Simulation summary

a-Si$_{43}$Se$_{57}$ by r²SCAN+rVV10 (remark: a learned potential made the glass; this method failed its lab check; its conductivities tend to be low) → vibrational thermal conductivity at 100 K in the Allen–Feldman model 0.138 W/m-K, vibrational thermal conductivity at 150 K in the Allen–Feldman model 0.156 W/m-K, vibrational thermal conductivity at 200 K in the Allen–Feldman model 0.167 W/m-K, vibrational thermal conductivity at 250 K in the Allen–Feldman model 0.174 W/m-K, vibrational thermal conductivity at 400 K in the Allen–Feldman model 0.184 W/m-K, vibrational thermal conductivity at 500 K in the Allen–Feldman model 0.187 W/m-K
N4 Ti3 V1 in #65, -1.5% biaxial strain in the (001) plane by r2SCAN → electronic DOS in a window of about ±0.2 eV centered on the Fermi energy 0.459 states/eV per atom, strain energy 8.695 meV atom⁻¹, avg. in-plane stress (+ = tension) -10.03 GPa
LaRhSn in P-62m by r2SCAN → shear modulus μ 33.5 GPa, Young modulus 90.4 GPa, negative ratio of transverse to axial strain 0.35, density ρ 8.66 g/cm³, bulk modulus B 99.5 GPa, universal anisotropy index (5G_V/G$_{R}$ + K$_{V}$/K$_{R}$ − 6) 0.29
inverse spinel zinc orthostannate in #74, holes by r²SCAN + SOC → Seebeck coefficient at 900 K and a carrier concentration of 1e+18 cm⁻³ 798 μV K⁻¹, Seebeck coefficient at 900 K and a carrier concentration of 1e+19 cm⁻³ 601 μV K⁻¹, Seebeck coefficient at 900 K and a carrier concentration of 1e+20 cm⁻³ 402 μV K⁻¹, Seebeck coefficient at 900 K and a carrier concentration of 1e+21 cm⁻³ 201 μV K⁻¹
Cl8 Hg2 Pu1 in #2 by r²SCAN+rVV10 → magnetization 0.15 T
La2Cu2In in P4/mbm by r2SCAN → electron–phonon mass-enhancement parameter λ 0.69, proportion of the total e-ph coupling strength λ carried by the three lowest-lying branches 30 %, critical temperature for superconductivity 2.0 K, T$_{c}$^aniso 2.1 K, Tc (McMillan) 2.3 K, Allen-Dynes superconducting critical temperature 2.3 K
Hf4 S8 Se2 V1 in #8, sheet, 1 layer by HSE06+D3(BJ) (remark: doubtful: the reference from which the result counts may be unsound) → VBM depth below vacuum 6.5 eV
L21 Co$_{2}$TiAl, on the r2SCAN structure by RPA (remark: from ferromagnetic hcp Co and hcp Ti) → E$_{form}$ -0.5 eV atom⁻¹ [observed: formation enthalpy -220 kJ/mol (powder, 298 K, high-temperature direct synthesis calorimetry)]